DFT results

Within HSE06, zircon-type DyVO₄ (remark: doubtful) is found to have a theoretical band gap of 3.92 eV. In experiments on it, the band gap is 3.65 eV (powder, diffuse reflectance). In₄SnS₄ [No. 205] was studied in HSE06, where its theoretical band gap equals 2.19 eV. TaWO₅ [No. 15] was studied in HSE06, where its theoretical band gap equals 1.42 eV. CaY₂Te₄ [No. 12] was studied in HSE06, where its theoretical band gap equals 1.53 eV. Within HSE06, NaBa3Tc2O9 [P-3m1] is found to have a theoretical band gap of 0.58 eV. Li₂WSi₂O₇ [No. 2] was studied in r2SCAN+U, where its theoretical band gap equals 2.06 eV. Ni₂Ga₂Sn [No. 164] ((0001) plane strained biaxially by -3%) was studied in HSE03, where its theoretical band gap equals 0.00 eV. Within r2SCAN+D3(BJ), RuGaF₆ [No. 148] is found to have a theoretical band gap of 0.88 eV. Within HSE06, B35 FeGe (-2.4% uniaxial deformation along [1-100]) is found to have a theoretical band gap of 0.00 eV. Measurements on unstrained FeGe (hexagonal kagome (CoSn type), P6/mmm) find a band gap of 0 eV (metallic, no gap). LaNiAs [P63/mmc] was studied in HSE06, where its theoretical band gap equals 0.00 eV. Within GW (G0W0@HSE06), Na2SrSiO4 [I-42m] is found to have a theoretical band gap of 7.08 eV. GaAl₅P₆ [No. 21] was studied in r2SCAN, where its theoretical band gap equals 1.93 eV. Ag₂MgSbS₄ [No. 82] was studied in HSE06, where its theoretical band gap equals 0.00 eV. Within HSE06, PbS [No. 186] is found to have a theoretical band gap of 0.78 eV. As measured, PbS (rock salt) has a band gap of 0.4 eV (end member of PbS-SrS alloy series). α-LaB₃O₆ was studied in G0W0 with spin-orbit coupling, where its theoretical band gap equals 8.79 eV. Within HSE06, Rh₂Zn₂B [No. 63] is found to have a theoretical band gap of 0.00 eV. FePt2Zn [P4/mmm] (+2.4% biaxial strain in the (001) plane) was studied in BLYP, where its theoretical band gap equals 0.00 eV. Within HSE06, K₂AuOH [No. 11] is found to have a theoretical band gap of 2.73 eV. Within HSE06, RuCoCuAl [No. 99] (under +6.75% shear between [001] and [110]) is found to have a theoretical band gap of 0.00 eV. Rb₂KBi₂ScS₆ [No. 164] was studied in HSE06, where its theoretical band gap equals 2.34 eV. Y₃Pd₂Al₇ [No. 166] (+2% axial strain along [0001] at fixed cross-section) was studied in rMS-RPBEl, where its theoretical band gap equals 0.00 eV. LaAgO₃ [No. 40] was studied in HSE06, where its theoretical band gap equals 2.75 eV. Within HSE06, CaCePd₂P₂ [No. 164] is found to have a theoretical band gap of 0.00 eV. Ca₅Bi₆O₈Br₁₂ [No. 71] was studied in r2SCAN, where its theoretical band gap equals 3.08 eV.